{"formula": "NbRu", "sg": "P4/mmm", "case": "(001) surface, ending in half a plane of Ru over Nb", "xc": "r2SCAN", "work function [eV]": 3.88}
{"formula": "La4Ge3(100) surface", "sg": "I-43d", "case": "terminated by a half-occupied layer of Ge over 2 La", "xc": "r2SCAN", "work function [eV]": 1.99}
{"formula": "TiMoSe4", "sg": "Cm", "case": "2D sheet, layer count 1", "xc": "r2SCAN+D3(BJ)", "work function [eV]": 5.82}
{"formula": "LuHCl", "sg": "R-3m", "case": "2D sheet, 2 monolayers", "xc": "HSE06+D3(BJ)", "remark": "doubtful", "work function [eV]": 2.84}
{"formula": "Ba4Ir2O9(01-12) surface", "sg": "P-3m1", "xc": "r2SCAN", "work function [eV]": 3.38}
{"formula": "Y2Ni2In(100) surface", "sg": "P4/mbm", "case": "terminated by Y over Ni", "xc": "r2SCAN", "work function [eV]": 3.05}
{"formula": "CaMgCu(100) surface", "sg": "Pbcm", "case": "5.7 Å thick film", "xc": "r2SCAN", "work function [eV]": 2.86}
{"formula": "Mg4Ir7As6", "sg": "Im-3m", "case": "(110) surface, ending in Mg2IrAs2 over 2 Ir", "xc": "r2SCAN", "work function [eV]": 3.68}
{"formula": "EuIrSi3(101) surface", "sg": "I4mm", "case": "terminated by a half-occupied layer of Eu over Si", "xc": "r2SCAN", "work function [eV]": 3.10}
{"formula": "MgSn2Sb2(010) surface", "sg": "Cmc21", "xc": "r2SCAN+rVV10", "work function [eV]": 4.25}
{"formula": "CaScTiPt2(100) surface", "sg": "I-4m2", "case": "6.6 Å thick film", "xc": "rev-vdW-DF2", "work function [eV]": 3.61}
{"formula": "Zr6CoAs2(10-10) surface", "sg": "P-62m", "case": "terminated by Zr over As", "xc": "r2SCAN", "work function [eV]": 3.78}
{"formula": "TmNiGe(101) surface", "sg": "Pnma", "case": "terminated by Tm2NiGe over NiGe", "xc": "r2SCAN", "work function [eV]": 3.18}
{"formula": "VReSi4", "sg": "Cmmm", "case": "(111) surface", "xc": "r2SCAN", "work function [eV]": 5.05}
{"formula": "TaS2(0001) surface", "sg": "R-3m", "case": "terminated by S over Ta", "xc": "r2SCAN+rVV10", "work function [eV]": 5.19, "experimental value": "TaS2 (P63/mmc): work function = 5.6 eV"}
{"formula": "ThSi2-type YSi2(105) surface", "case": "terminated by Si over Y, Si and Si", "xc": "r2SCAN", "work function [eV]": 3.84, "experimental value": "YSi2 (phase not stated): work function = 3.48 eV (thermionic emission)"}
{"formula": "V2GaN(10-12) surface", "sg": "P63/mmc", "xc": "r2SCAN", "work function [eV]": 3.82}
{"formula": "HfPdGe(001) surface", "sg": "P21/m", "case": "terminated by HfPdGe over Pd", "xc": "r2SCAN", "work function [eV]": 4.26}
{"formula": "Co2CrGa Heusler alloy(111) surface", "case": "terminated by a half-occupied layer of Ga over Co", "xc": "r2SCAN", "work function [eV]": 4.67}
{"formula": "Zr2Au(001) surface", "sg": "I4/mmm", "xc": "r2SCAN", "work function [eV]": 4.50}
{"formula": "AuAl(100) surface", "sg": "Pnma", "case": "15.5 Å thick film", "xc": "rVV10", "work function [eV]": 4.50}
{"formula": "ordered IrIn0.5Ga0.5(110) surface", "sg": "P4/mmm", "case": "12.6 Å thick film", "xc": "OFR2", "work function [eV]": 4.78}
{"formula": "Zr3O(10-10) surface", "sg": "P6322", "case": "terminated by Zr2O over Zr2O", "xc": "r2SCAN", "work function [eV]": 3.22}
{"formula": "PtAs(10-10) surface", "sg": "P63/mmc", "case": "13.4 Å thick film", "xc": "r2SCAN", "work function [eV]": 4.93}
{"formula": "NbMoS2Se2", "case": "Te_S defect (next to 1 Mo and 2 Nb) in a sheet, 1 in every 12 substituted", "xc": "r2SCAN+SOC", "remark": "doubtful", "work function [eV]": 5.64}
{"formula": "U2N3", "sg": "P-3m1", "case": "(0001) surface, 11.3 Å film", "xc": "LDA", "work function [eV]": 4.22}
{"formula": "Cr2AlB2 MAB phase(110) surface", "case": "terminated by Cr over B", "xc": "r2SCAN", "work function [eV]": 4.88}
{"formula": "L12 Cu3Al", "sg": "Pm-3m", "case": "(111) surface", "xc": "r2SCAN", "work function [eV]": 4.86}
{"formula": "Ta5Ga3(111) surface", "sg": "I4/mcm", "xc": "r2SCAN", "work function [eV]": 4.41}
{"formula": "Li7Ge2(110) surface", "sg": "Cmmm", "case": "terminated by Li over Ge and Li", "xc": "r2SCAN", "work function [eV]": 3.06}
{"formula": "Sc5Se2(510) surface", "sg": "C2/c", "xc": "r2SCAN", "work function [eV]": 3.25}
{"formula": "PrCuSn2", "sg": "Cmcm", "case": "(010) surface, ending in Sn over Pr", "xc": "r2SCAN", "work function [eV]": 4.83}